r2SCAN with independent particles and HSE06's gap, where absorption reaches 1 per μm run on NbSbO4 (#52) (remark: by direct transitions alone, 0.25 eV above the indirect gap) finished: absorption onset (α = 1 μm⁻¹) = 3.81 eV
HSE06 hybrid DFT run on TlVO3 (thallium metavanadate) (#8) finished: calculated Eg (direct) = 3.32 eV
r2SCAN meta-GGA run on MgAl2Ge2 (P-3m1) finished: formation energy per atom = -0.1 eV atom⁻¹
HSE06 hybrid DFT run on Tl2Ba2Se3 (#166) finished: calculated Eg (direct) = 2.35 eV
PBEsol+DMFT at 600 K run on A-site-ordered perovskite Cu3Mn4ThO12 finished: relative DMFT spectral weight of the magnetic ions at the poorer gap edge (taken as 0 for no gap or a gap set by a wide band) = 0.0 %, DMFT lasting moment m averaged over the Mn sites = 2.8 μ_B
PBEsol on HSE06 bands + spin-orbit coupling run on cubic rubidium sulfide, at a pressure of 8 GPa finished: electron mobility averaged over all directions at room temperature = 109.7 cm2/V·s
DFT-LDA run on D022 vanadium trialuminide, -2.4% axial strain along [110] at fixed cross-section (remark: doubtful) finished: DOS near EF (about ±0.2 eV) = 0.203 states/eV per atom
HSEsol run on Na2SrAs2 (#139) finished: calculated band gap = 0.0 eV
HSE06 hybrid DFT run on chalcopyrite magnesium germanium arsenide finished: volume = 25 A^3/atom
r2SCAN meta-GGA run on YCo (Pm-3m) finished: mass density = 6.30 g/cm3, ΔE vs. competing phases = 26 meV atom⁻¹, cohesive energy (E_coh) = 4.51 eV atom⁻¹, electronic DOS g(EF) = 0.42 per eV per atom
PET-OMat-S (machine-learned potential) run on zincblende aluminum phosphide, (001)-plane biaxial strain: +0.5% finished: κl,avg (300 K) = 87.92 W m-1 K-1, κL (⊥ c, 300 K) = 88.08 W m-1 K-1, lattice thermal conductivity in the c direction at room temperature = 87.61 W m-1 K-1, average κL at room temperature (isotopically pure) = 87.92 W m-1 K-1 [experiment: unstrained AlP (sphalerite, F-43m): thermal conductivity 92 W/(m K) (300 K); unstrained AlP (zincblende, F-43m): thermal conductivity 90 W/(m K) (298 K), thermal conductivity 0.9 W/(cm K)]
r2SCAN+rVV10 run on DyWO4Cl (#12) (remark: 4f moments left out) finished: magnetization M = 0.0 μ_B/atom
PBE+D3(BJ) run on NiClI (R3m), sheet, 3 layers finished: energy of cleavage = 0.3 J/m²
PET-MAD-S 1.6 (machine-learned potential) run on antifluorite lithium selenide finished: volume = 18 A^3/atom [experiment: volume 18.05 Å³/atom (diffraction)]
MS2 run on Zr2N2S (#164) finished: calculated band gap = 0.8 eV [experiment: Zr2N2S (P63/mmc): optical gap 2.9 eV (film, nanostructure, 99 nm, ellipsometry)]
HSE06 hybrid DFT run on AgFeCl3 (#9) finished: calculated Eg (direct) = 3.49 eV